formula, symmetry, system, method, calculated band gap [eV], experiment
H4MnBi3NS6, "R3, no. 146", -, DFT-HSE06, 2.12, -
tetragonal YNbO4, "I41/a, no. 88", -, DFT-HSE06, 5.46, "YNbO4 (monoclinic fergusonite, C2/c): band gap = 4.55 eV (powder, UV-vis diffuse reflectance)"
C3ClN, "P21/m, no. 11", at 3 GPa, HSE06+D3, 4.55, -
ordered V3Sn0.5Ge0.5, "Pm-3, no. 200", -, DFT-HSE06, 0.00, -
FeCoPd6, P4/mmm, at 10 GPa, DFT-HSE06, 0.00, -
GdCu4Tl, "F-43m, no. 216", -, DFT-HSE06, 0.14, -
C3H8ClNO4, P21/c, at 2 GPa, r2SCAN+D3(BJ)-ATM, 7.11, -
CuZnAuO4, Imma, -, DFT-HSE06, 1.41, -